Q: What does SG4 give for Ga7P3As3Sb in Imm2, No. 44?
A: The theoretical widest gap in the density of states around EF is 0.499 eV and the theoretical gap between the highest occupied and lowest unoccupied levels is 0.499 eV.

Task: estimate the RS-DDH result for CdZnSSe in Pmm2.
Answer: theoretical widest gap in the density of states around EF 2.179 eV and theoretical gap between the highest occupied and lowest unoccupied levels 2.179 eV
In the lab, Cd0.5Zn0.5S0.5Se0.5 (wurtzite, P63mc) shows a band gap of 2.45 eV (film, 300 K, optical transmission).

Q: What does vdW-DF2 give for a Te-on-S substitution (Te_S) (site 3 of 5) in Pb4Mg2S5Se in Pmm2, No. 25 (1 in 20)?
A: The theoretical widest gap in the density of states around EF is 0.719 eV and the theoretical gap between the highest occupied and lowest unoccupied levels is 0.719 eV.

Q: What does HSE06 give for a neutral Mg vacancy (V_Mg) (3-fold site) in Al2Mg2CaN4 in Cm, No. 8 (27-atom cell)?
A: The theoretical widest gap in the density of states around EF is 1.641 eV, the theoretical gap between the highest occupied and lowest unoccupied levels is 0.340 eV, the M_tot per cell is 2 μB and the maximum spin magnetic moment on a single atom is 0.545 μB.